Calculated properties

Calculations on KAuCl4 (space group P21/c) (+2.4% uniaxial strain along [010], other dimensions held) with r2SCAN meta-GGA yield a mean NN distance of 2.450 Å, a minimum distance from K to its nearest neighbors of 3.189 Å and a largest K–ligand distance in the first coordination shell of 3.562 Å.
Calculations on Nb2V2CoNi (space group Amm2) with r2SCAN meta-GGA yield a Fermi-level density of states of 0.93 per eV per atom.
Calculations on Mg on the Cu site (Mg_Cu) in chalcopyrite copper aluminum sulfide (space group I-42d) with r2SCAN with HSE06 band edges yield an emission FWHM at room temperature for hole capture in charge state -1 of 0.46 eV.
With r2SCAN+rVV10, we obtain for Rb2CdSiS4 (space group Fddd) an average atomic basin volume of rubidium from Bader analysis of 30.8 Å^3, an average atomic basin volume of cadmium from Bader analysis of 20.4 Å^3, an average atomic basin volume of silicon from Bader analysis of 5.8 Å^3 and an average atomic basin volume of sulfur from Bader analysis of 36.3 Å^3.
Experiment gives SO2 (Aea2) a highest zone-centre phonon of 1322 cm⁻¹ (infrared absorption). With r2SCAN+rVV10, we obtain for sulfur(IV) oxide (SO2) (space group Aea2) (remark: without LO-TO splitting) a maximum zone-center phonon frequency (no LO-TO splitting) of 1316 cm-1.
With r2SCAN+rVV10, we obtain for In substituting for Pd in Ba8Pd3Cu (space group R-3m) (1 in 6) a density of states within about 0.4 eV of the Fermi energy of 0.855 states/eV per atom.
Calculations on Ba3Np2VO9 (space group Cc) with r2SCAN+U yield an energy above the hull (EAH) of 65 meV/atom and a ρ of 7.75 g/cc.
With r2SCAN meta-GGA, we obtain for Hf3CoCu2Al3 (space group P-62m) an unscreened Drude plasma frequency ħω_p of 3.00 eV, a lowest unscreened intraband plasma energy over electric-field directions of 2.59 eV, a first (lowest) plasmon energy of 16.34 eV, a quasi-static Q_LSPR (−ε1/ε2) at 633 nm of 0.02, a fraction of incident sunlight absorbed by an opaque specimen of 45 % and a T_vis of a 10 nm film of 24 %.
Calculations on Cd2Mg2SSe3 (space group P3m1) with HSE06 hybrid DFT yield a calculated lowest direct bandgap of 2.279 eV.
With r2SCAN+U, we obtain for TlCoF3 (space group Pm-3m) a scattering efficiency per unit path length and solid angle of the strongest Raman peak of 0 ×10⁻⁹ per cm per sr and a differential Raman cross section per unit volume summed over all lines of 0 ×10⁻⁹ per cm per sr.
With r2SCAN meta-GGA, we obtain for MgTa3B8 (space group P6/mmm) a Ta 5d PDOS at EF (states/eV/Ta atom) of 0.55 and a B 2p PDOS at EF (states/eV/B atom) of 0.11.
With r2SCAN meta-GGA, we obtain for Zn2GaCr3Se8 (space group R-3m) (at 300 K) a wavenumber below which vibrational modes carry 50% of the heat current of 41 cm-1 and a wavenumber below which vibrational modes carry 90% of the heat current of 114 cm-1.